{"formula": "tetragonal AlB4N5", "sg": "I-4", "xc": "HSE06+BSE", "n_BSE(589 nm)": 2.148}
{"formula": "tetragonal CsPb2F5", "sg": "I4/mmm", "case": "uniaxial strain ε = -0.8% along [100]", "xc": "HSE06+BSE", "n_BSE(589 nm)": 2.024}
{"formula": "tetragonal Li4OI2", "sg": "I4/mmm", "xc": "HSE06+BSE", "n_BSE(589 nm)": 2.177}
{"formula": "pseudowollastonite-type strontium metasilicate", "case": "(100) in-plane biaxial strain of -0.8%", "measured": "unstrained SrSiO3 (C2/c): refractive index = 1.634 (at 656 nm, greatest principal value, immersion method)", "xc": "HSE06+BSE", "n_BSE(589 nm)": 1.696}
{"formula": "cubic KSrRhH6", "sg": "F-43m", "case": "(110) in-plane biaxial strain of +3%", "xc": "HSE06+BSE", "n_BSE(589 nm)": 2.119}